Sn4Pd4Y3 (space group No. 71) was studied in r2SCAN, where its Y-4d N(EF) per eV per Y atom equals 0.76, its Pd-4d N(EF) per eV per Pd atom equals 0.40, its Sn-5s N(EF) per eV per Sn atom equals 0.030 and its Sn-5p N(EF) per eV per Sn atom equals 0.60.

Within r2SCAN, KSbO3 (space group No. 148) is found to have a calculated density of 4.51 g/cc and an atomization energy per atom of 4.16 eV atom⁻¹.

Measurements on PbSrO3 (Pnma) find a band gap of 1.76 eV (optical). Within HSE06, orthorhombic perovskite PbSrO3 is found to have a theoretical min. direct gap of 1.37 eV.

ZrAuRbTe3 (space group No. 11) was studied in r2SCAN+rVV10, where its Zr quadrupolar coupling constant CQ (absolute value) equals 21.2 MHz and its max. NQR freq. (Zr) equals 6.32 MHz.

A two-dimensional structure of MoZrTi2Se8 was studied in PBEsol, where its WF equals 5.3 eV.

Within HSEsol, Mo7TaN8 (space group No. 8) is found to have a mean density of states in a window of roughly ±0.4 eV centred on EF of 0.267 states/eV per atom.

Within PBEsol, Sn4Co6ZrSi2 (space group No. 187) is found to have a ΔEf of -0.3 eV atom⁻¹.

Within r2SCAN, the (110) surface of Y5Rh4Ir (space group P4/mmm) (ending in Y5Rh4Ir over Y5Rh4Ir) is found to have a WF of 3.6 eV.

CsRbMgPb (space group Ama2) was studied in r2SCAN, where its theoretical bandgap energy equals 0.2 eV.

Within r2SCAN, the trivanadium silicide/6H-SiC(000-1) interface is found to have a specific interface energy γi of 1.96 J/m^2.

The (11-20) face of AuMn2C (space group No. 166) (7.2 Å slab) was studied in HSE06 (remark: doubtful), where its WF equals 4.0 eV.

Within r2SCAN, CsHgPO4 (space group Pnma) is found to have an avg. Bader vol. (Cs) of 35.8 Å3, an avg. Bader vol. (Hg) of 22.1 Å3, an avg. Bader vol. (P) of 2.9 Å3 and an avg. Bader vol. (O) of 16.2 Å3.

BaMgAg4Zn2 (space group R-3m) was studied in r2SCAN, where its occupation n_5p per Ba atom equals 6.0, its centroid of the occupied Ba 5p PDOS (EF = 0) equals -13.99 eV, its occupation n_4d per Ag atom equals 9.9, its centroid of the occupied Ag 4d PDOS (EF = 0) equals -5.17 eV, its occupation n_3d per Zn atom equals 10 and its centroid of the occupied Zn 3d PDOS (EF = 0) equals -7.51 eV.

Au (space group No. 139) was studied in r2SCAN (remark: elastically unstable), where its C11 equals 141 GPa, its C12 equals 143 GPa, its C13 equals 145 GPa, its C33 equals 214 GPa, its C44 equals 30.6 GPa and its C66 equals 57.4 GPa.

The point defect Se_Ga in chalcopyrite GaCuSe2 was studied in HSE06, where its no-phonon line energy for electron trapping by the defect in charge state 0 equals 0.74 eV, its Franck–Condon shift for electron capture at charge 0 equals 0.30 eV, its mean phonon energy ħω for electron capture at q = 0 equals 23 meV, its lower bound on the Huang–Rhys factor S for electron capture in charge state 0 equals 13.1, its classical NMP barrier (e⁻ capture, initial charge state 0) equals 0.17 eV and its emission peak energy for radiative electron capture in charge state 0 equals 0.45 eV.

Within r2SCAN, Ti3NbMn2 (space group P4/mmm) is found to have a free-carrier plasma energy without interband screening of 4.94 eV, a smallest eigenvalue of the unscreened plasma frequency tensor of 3.35 eV, a position of the lowest plasmon resonance of 10.07 eV, a solar absorptance of an opaque sample of 40 %, a light transmittance τv of a 10 nm layer of 20 % and a spectral width of the hyperbolic regime of 0.00 eV.

InPt4Ca2Si3 (space group No. 115) was studied in r2SCAN, where its free-carrier plasma energy without interband screening equals 4.55 eV, its smallest eigenvalue of the unscreened plasma frequency tensor equals 2.61 eV, its position of the lowest plasmon resonance equals 14.99 eV, its plasmonic quality factor −ε1/ε2 at 633 nm equals 0.65, its solar absorptance of an opaque sample equals 35 % and its light transmittance τv of a 10 nm layer equals 34 %.

C6H7ClN2O2 (space group P-1) was studied in r2SCAN+rVV10, where its E_hull equals 160 meV per atom, its atomization energy per atom equals 4.82 eV atom⁻¹ and its calculated density equals 1.58 g/cc.

Cu3RbSe2 (space group No. 164) was studied in r2SCAN+rVV10, where its E_hull equals 76 meV per atom, its atomization energy per atom equals 3.57 eV atom⁻¹ and its calculated density equals 4.60 g/cc.

AuCuTe2Se2 (space group No. 13) was studied in r2SCAN, where its theoretical bandgap energy equals 0.0 eV.

Ru2OBr8 (space group No. 12) was studied in r2SCAN+rVV10, where its electron effective mass for density of states calculations equals 10 m_e, its CB effective density of states at room temperature equals 8.1e+20 cm^-3, its CB1–CB2 separation equals 0.02 eV, its effective mass of a hole (m*h) equals 1.1 m_e, its mdh* equals 2.2 m_e and its effective density of states at the valence band edge at room temperature equals 7.9e+19 cm^-3.

Sn4Cu4Tm3 (space group No. 12) was studied in r2SCAN, where its resistivity–mean free path product along the worst axis equals 48.1 ×10⁻¹⁶ Ω m².

Within TM, Pd2CuAl3 (space group P-3m1) is found to have a ΔEf of -0.6 eV atom⁻¹.

Within r2SCAN+rVV10 with HSE06 band edges, hafnium nitride iodide/cadmium iodide bilayer (remark: this method failed a lab check: barrier for holes) is found to have a hole barrier from CdI2 into HfNI of -1.45 eV.

Zn2La2PSbO2 (space group No. 99) (+3% [100] uniaxial strain) was studied in sX-LDA, where its theoretical minimum vertical band gap equals 0.391 eV.

ZnSc2 (space group No. 139) was studied in MACE-MPA-0 (machine-learned potential), where its G_VRH equals 29.31 GPa, its Hill-averaged Young's modulus equals 73.75 GPa, its elastic tensor component C11 equals 77.18 GPa, its elastic tensor component C12 equals 30.28 GPa, its elastic tensor component C13 equals 44.58 GPa and its elastic tensor component C33 equals 63.70 GPa.

Within HSE06, the C_O-Cl_O associate in monoclinic ZrO2 (remark: a level of C_O–Cl_O may be missing) is found to have a metastable (6+/5+) level relative to the valence band maximum of 2.10 eV, a metastable (6+/5+) level's depth below the conduction band minimum of 3.10 eV, a metastable (5+/4+) level relative to the valence band maximum of 2.45 eV, a metastable (5+/4+) level's depth below the conduction band minimum of 2.76 eV, a metastable (3+/2+) level relative to the valence band maximum of 2.90 eV and a metastable (3+/2+) level's depth below the conduction band minimum of 2.31 eV.

A15 GaNb3 was studied in r2SCAN, where its G-modulus equals 39 GPa and its Young's modulus equals 109 GPa.

Ca2H3Br (space group No. 164) was studied in HSE06, where its theoretical bandgap energy equals 2.5 eV.

ZrWSi2 (space group No. 11) was studied in PBEsol, where its cell volume per atom equals 16 Å3/atom.

Within r2SCAN, pyrochlore Sn2Eu2O7 is found to have an absolute value of the spin moment μS at the Eu site (SOC included) of 5.94 Bohr magnetons and a total spin magnetic moment with spin-orbit coupling of 11.95 μB per formula unit.

Within r2SCAN, Ga3Na4Ge3O12I sodalite is found to have an E_hull of 0.0 meV per atom, an atomization energy per atom of 4.56 eV atom⁻¹, a calculated density of 3.50 g/cc and a formation energy with SOC of -1.958 eV atom⁻¹.